First-principles data

At the OFR2 level, PtRh2Ir in I4/mmm (remark: doubtful: it includes the strain energy of another functional's geometry) shows a heat of formation of 0.0 eV atom⁻¹.
According to r²SCAN, ZnNi5Te in P4/mmm has a width of the photon-energy range with hyperbolic dispersion of 0.00 eV and an average imaginary part of the interband relative permittivity (800–2500 nm) of 77.
According to r2SCAN+rVV10, U2BaNa2S7 in I4/mmm has a largest on-site spin moment (sphere-integrated) of 1.17 Bohr magnetons.
According to GGA-PBEsol, InGaAl2N4 in P-42m (+2% biaxial strain in the (001) plane) has an E_strain of 6.301 meV per atom and an average of the two in-plane principal stresses (tension taken as positive) of 4.224 GPa.
At the r2SCAN+rVV10 with HSE06 band edges level, Cu(111) on TiO2(001) (anatase structure) shows an n-type Schottky barrier of 0.17 eV.
According to r²SCAN, CuSrBaGe2Si in Fmmm has an electron occupation of the 4p subshell per germanium atom of 3.5, a centre of gravity of the occupied Ge 4p states with respect to the Fermi energy of -2.45 eV, an electron occupation of the 3p subshell per silicon atom of 3.4 and a centre of gravity of the occupied Si 3p states with respect to the Fermi energy of -2.62 eV.
According to r²SCAN, a (110) slab of PbZnCs2 in Cmcm has a γ_surf of 0.2 J m-2.
At the r2SCAN+rVV10 level, Im-3m Na(110) on F-43m TiPtGe(110) shows a minimum distance across the interface d_min of 2.94 Å and an interface dipole Δ of -1.51 eV.
According to r2SCAN with HSE06's shift, amorphous In20Ge17Se57Te6 (remark: a learned potential made the glass) has a n at 1550 nm of 2.806.
At the r2SCAN+U level, RbK2UCl6 in R3 shows a mean Bader atomic volume of rubidium of 28.8 Å3, a mean Bader atomic volume of potassium of 22.0 Å3, a mean Bader atomic volume of uranium of 22.2 Å3 and a mean Bader atomic volume of chlorine of 38.2 Å3.
According to r²SCAN, MnTcCeSi2 in I-4m2 has an unscreened Drude plasma energy of 2.28 eV, a lowest plasmon energy of 16.61 eV, a solar absorptance α_s (opaque) of 46 %, a visible light transmission (VLT) through a 10 nm film of 24 %, a width of the photon-energy range with hyperbolic dispersion of 0.00 eV and an average imaginary part of the interband relative permittivity (800–2500 nm) of 36.
At the r²SCAN level, WRuO5 in C2/c (lattice fixed to that of TaWO5) shows an electronic density of states near the Fermi level (within about 0.4 eV) of 0.500 states/eV per atom.
At the r²SCAN level, Cu2CoGeSe4 in Pmn21 shows a m_h* along a of 0.48 m₀, a c-axis hole effective mass of 2.4 m₀ and a hole effective mass along b of 4.4 m₀.
According to GGA-PBEsol, NbTaCa4O9 in P3c1 has a V/N of 13 Å³ per atom.
According to r²SCAN, monoclinic barium bismuthate in C2/m (+3.6% shear deformation between [010] and [100]) has a mean distance to the closest neighbouring atom of 2.266 Å, a shortest Ba–neighbor distance in the first coordination shell of 2.717 Å and a largest Ba–ligand distance in the first coordination shell of 2.939 Å.
According to r²SCAN, MnNi4Sb in C2/m has a total DOS at the Fermi energy calculated with SOC of 0.50 per eV per atom.
At the r²SCAN level, epsilon-VO(PO4) in Cc shows an elastic stiffness C11 of 229 GPa, an elastic stiffness C12 of 60.4 GPa, an elastic stiffness C13 of 58.7 GPa, an elastic stiffness C22 of 80.5 GPa, an elastic stiffness C23 of 10.3 GPa and an elastic stiffness C33 of 94.4 GPa.
At the r2SCAN with HSE06 band edges level, Li on Ca's site in Ca3WO6 in P21/c (site 2a at 0 0 0, in the growth that favours it most) (remark: further charges may be stable) shows a defect formation energy of the +3 charge state for E_F at the valence band edge of -1.69 eV, a defect formation energy of the +2 charge state for E_F at the valence band edge of -0.59 eV, a defect formation energy of the +1 charge state for E_F at the valence band edge of 0.48 eV, a defect formation energy of the 0 charge state for E_F at the valence band edge of 1.46 eV and a defect formation energy of the -1 charge state for E_F at the valence band edge of 2.63 eV.
At the r²SCAN level, MgV4Ru5 in P4/mmm shows a mean Bader atomic volume of magnesium of 5.2 Å3, a mean Bader atomic volume of vanadium of 9.2 Å3 and a mean Bader atomic volume of ruthenium of 19.0 Å3.
At the HSE06 level, Sr3TeO6 (strontium orthotellurate) in P2_1/c shows a net spin moment of 0.0 Bohr magnetons per atom.
According to GGA-PBEsol, PdRuTi4 in P4/mmm has a V/N of 15 Å³ per atom.
At the r²SCAN level, Fe2DyGe2 in I4/mmm shows an imaginary part of the interband dielectric function at 3 eV of 10 and an imaginary part of the interband dielectric function at 5 eV of 9.5.
According to r²SCAN, HfMn3Pd12 in P4/mmm has a heat of formation of -0.5 eV atom⁻¹.
At the r²SCAN level, CuPd6Ni8 in P-1 shows an average Ni Bader charge of 0.18 e, an average Pd Bader charge of -0.26 e and an average Cu Bader charge of 0.16 e.
At the r2SCAN+rVV10 level, C12H14Fe2N4O4S2 in P-1 shows a minimum carbon–hydrogen bond distance d_min of 1.08 Å, a minimum carbon–oxygen bond distance d_min of 1.15 Å, a minimum oxygen–nitrogen bond distance d_min of 1.16 Å, a minimum carbon–nitrogen bond distance d_min of 1.17 Å, a minimum iron–nitrogen bond distance d_min of 1.62 Å and a minimum iron–carbon bond distance d_min of 1.76 Å.
At the HSE06 level, CdTe (cadmium telluride) in P6_422 shows an ε_inf of 9.33, an index of refraction of 3.05, an optical anisotropy Δn of 0.301, a R (below E_g) of 0.257 and an α_e of 10.8 Å³ per formula unit. In the lab, CdTe (F-43m) shows an electronic permittivity of 7.1 and a refractive index of 2.8 (at 1060 nm, 298 K).
According to LDA, a sheet of AcSbOSe2 in P4/nmm (1 layer) has a cleavage energy E_cl of 0.5 J m-2.
According to r²SCAN, Al5Mn8V11 in C2/m has a volumetric mass density of 5.75 g/cm^3, a crystal binding energy relative to isolated atoms of 4.24 eV atom⁻¹ and a Fermi-level density of states of 0.47 per eV per atom.
At the HSE06 level, LiNaSeO4 in F-43m shows a calculated direct gap E_g,dir of 5.224 eV.
At the r²SCAN level, V2TiO7 in Pa-3 shows a frequency of the highest polar LO mode of 1029 cm-1.
According to r²SCAN, AlCu5Y in Pnma has a Cu–Cu nearest-neighbor distance of 2.41 Å, a minimum copper–aluminum bond distance d_min of 2.50 Å and a minimum yttrium–copper bond distance d_min of 2.82 Å.
According to r2SCAN+rVV10, Hf(0001) in contact with ZrO2(110) (polar orthorhombic hafnia type) (remark: this method failed its lab check) has a work of separation of 2.42 J m-2, an adhesion work (no more than twice the surface energy of the metal) of 2.42 J m-2 and a Young's contact angle of 83 deg.